When TbBS₃ (space group Pna2₁) is calculated with DFT (r2SCAN), the vibrational contribution to the free energy at 50 K is 55 meV atom⁻¹, the vibrational contribution to the free energy at 100 K is 53 meV atom⁻¹, the vibrational contribution to the free energy at 200 K is 38 meV atom⁻¹, the vibrational contribution to the free energy at 298 K is 16 meV atom⁻¹, the vibrational contribution to the free energy at 600 K is -92 meV atom⁻¹ and the vibrational contribution to the free energy at 1000 K is -292 meV atom⁻¹.
We ran DFT (r2SCAN) on the (110) TiMo₅Si₂ surface (space group P-4m2) (outermost layer 2 Mo, subsurface TiMo) and found that its vacuum work function is 3.9 eV.
We ran DFT (r2SCAN) on Co4Ni2Rh3 (space group C2/m) and found that its density of electronic states at εF is 0.96 per eV per atom.
When Zn₄O₃S (space group I-42m) (at p = 4 GPa) is calculated with DD-r²SCANH, the calculated energy gap is 3.1 eV.
When LaRhCuGa₂ (space group P4/nmm) is calculated with DFT (r2SCAN), the reflectivity at 450 nm is 51 %, the reflectivity at 550 nm is 58 %, the reflectivity at 633 nm is 61 % and the reflectivity at 650 nm is 61 %.
When Rb₃LaY₂S₆ (space group C2/m) is calculated with r²SCAN+rVV10, the minimum Y–S interatomic distance is 2.78 angstrom, the minimum La–S interatomic distance is 2.89 angstrom and the minimum Rb–S interatomic distance is 3.26 angstrom.
Measurements on CuAl (C2/m) find a volume of 14.03 Å³/atom (diffraction). When CuAl (space group Pnma) is calculated with DFT (r2SCAN), the V/N is 13 Å³ per atom.
When a free-standing 2D crystal of ordered GaTe₀.₂₅Se₀.₂₅S₀.₅ is calculated with HSE06+D3(BJ), the calculated direct gap Eg,dir is 2.414 eV.